Calculated properties

1. Zr2Co (I4/mcm, No. 140): r2SCAN+rVV10 density 7.26 g/cm³, energy above competing phases 46 meV/atom, cohesive energy 5.81 eV/atom, states at Fermi level 0.87 per eV per atom
2. As2PTe3I3 (P31m, No. 157): r²SCAN mean electron effective mass 0.46 electron masses
3. Ra3Ga2N4 (Pnna, No. 52): r²SCAN density 8.27 g/cm³, energy above competing phases -6 meV/atom, cohesive energy 3.81 eV/atom
4. MgZnO2 (R-3m, No. 166), -1.6% [1-100] uniaxial strain: PET-OMAD-S (machine-learned potential) lowest optical phonon at the zone centre (negative if imaginary) 163.9 cm⁻¹
5. ω-Ti(0001) slab, 13.0 Å slab: spline MEAM (force field) surface energy 1.98 J/m² [measured: Ti (phase not stated): mean surface energy 1.7 J/m² (high temperature, printed temperature unit doubtful)]
6. Mg2Cu3Zn (R-3m, No. 166): r²SCAN density 5.84 g/cm³, energy above competing phases -6 meV/atom, cohesive energy 2.94 eV/atom, states at Fermi level 0.36 per eV per atom
7. LaZn (Pm-3m, No. 221): GGA-PBEsol lattice constant a 3.688 Å, density 6.763 g/cm³, mean distance to the nearest neighbour 3.194 Å [measured: a = 3.76 Å (B2)]
8. NiAs-type PtSb: AM05 volume 20.9 Å³ per atom [measured: volume 20.10 Å³/atom (diffraction)]